Compound; Space group; Case; experiment; Method; Remark; Result
Ni4AgAl3; #123; -; -; PET-OMat-S (machine-learned potential); -; atomic volume 12.5 Å³ per atom
ordered Hf0.2Zr0.8C; #139; -; -; r2SCAN; -; calculated bandgap energy 0.00 eV
AgCuIrO4; Imma; -; -; r2SCAN; -; total DOS at the Fermi energy calculated with SOC 0.56 per eV per atom
C8H22N2O20; #2; -; optical gap = 4.01 eV; r2SCAN+D3(BJ); -; calculated direct band gap 3.544 eV
MoNiRhPt; #119; -; -; r2SCAN; -; incompressibility 282 GPa
ordered SnS0.75Se0.25Te; #156; -; -; BEEF-vdW; doubtful: it relaxed to a cell whose proportions differ from the given one's by over 8%; N(E) within ~0.4 eV of E_F 0.398 states/eV per atom
Ca6La2NiMn3Ge4O24; R-3; transition: Curie; -; r2SCAN fit to orders; -; "mean-field Curie temperature from energy mapping 217 K; Weiss constant from a fit to ordered spin states 170 K; magnon band width W_mag (fit to spin configurations) 160 meV; magnon stiffness by total-energy mapping analysis 33 meV Å²"
MnPS3; #162; -; -; r2SCAN+rVV10; -; "effective mass of holes in the a–b plane 3.8 mₑ; effective hole mass along the crystallographic c axis 4.5 mₑ"
CoAl2Si; P212121; -; -; r2SCAN; -; net magnetic moment μ 0.00 μB per atom
InAlAs2 with a Sc0.8Ga0.2O1.5 overlayer; -; -; -; r2SCAN with hybrid band edges; "a learned potential made the glass; this method failed its lab check"; "conduction-band offset ΔE_c (Sc0.8Ga0.2O1.5 minus InAlAs2) 1.588 eV; valence-band offset ΔE_v (barrier for holes from InAlAs2 into Sc0.8Ga0.2O1.5) 2.828 eV"
ErAu; #221; -; -; r2SCAN; -; "real part of the dielectric function at 633 nm -5.6; imaginary dielectric function ε_2(633 nm) 5.3"
PdSiSe3; #12; -; -; r2SCAN+rVV10; -; 46 component of the elastic stiffness tensor in Voigt notation 2.9 GPa